Simulation summary

Crystal; Space group; Case; Method; Result; experiment
YAlGe; P-62m; -; OFR2; atomic volume 19.9 Å³/atom; YAlGe (Cmcm): volume 20.31 Å³/atom (diffraction)
SrCaSe2S2; Pnc2; -; HSE06; ΔH_f -1.45 eV per atom; -
Ba4AgBi3O12; Im-3m; -; r2SCAN; "η of the EFG at Bi 0.00; size of the Bi NMR quadrupolar coupling C_Q 362 MHz; highest ν_NQR(Bi) 60.4 MHz"; -
Ba2SrAg; P4mm; -; PBEsol; room-temperature resistivity 61.4 μΩ cm; -
InAlO3; R3c; -; G0W0+BSE; 589 nm refractive index with excitonic contributions included 1.944; -
ZrTi2Ni2Pd2As4; Pm; -; r2SCAN; "EFG tensor eigenvalue V_zz for Zr -3.86 ×10²¹ V/m²; η of the EFG at Zr 0.01; size of the Zr NMR quadrupolar coupling C_Q 16.4 MHz; highest ν_NQR(Zr) 4.93 MHz"; -
GaP; -; N_{P}-N_{P} associate; r2SCAN; binding energy E_b ((N_{P}–N_{P})^{0} formed from N_{P}^{0} + N_{P}^{0}, isolated defects minus complex) -0.16 eV; -
AgCu2AsTe4; I-42m; -; r2SCAN+rVV10; K_0 56 GPa; -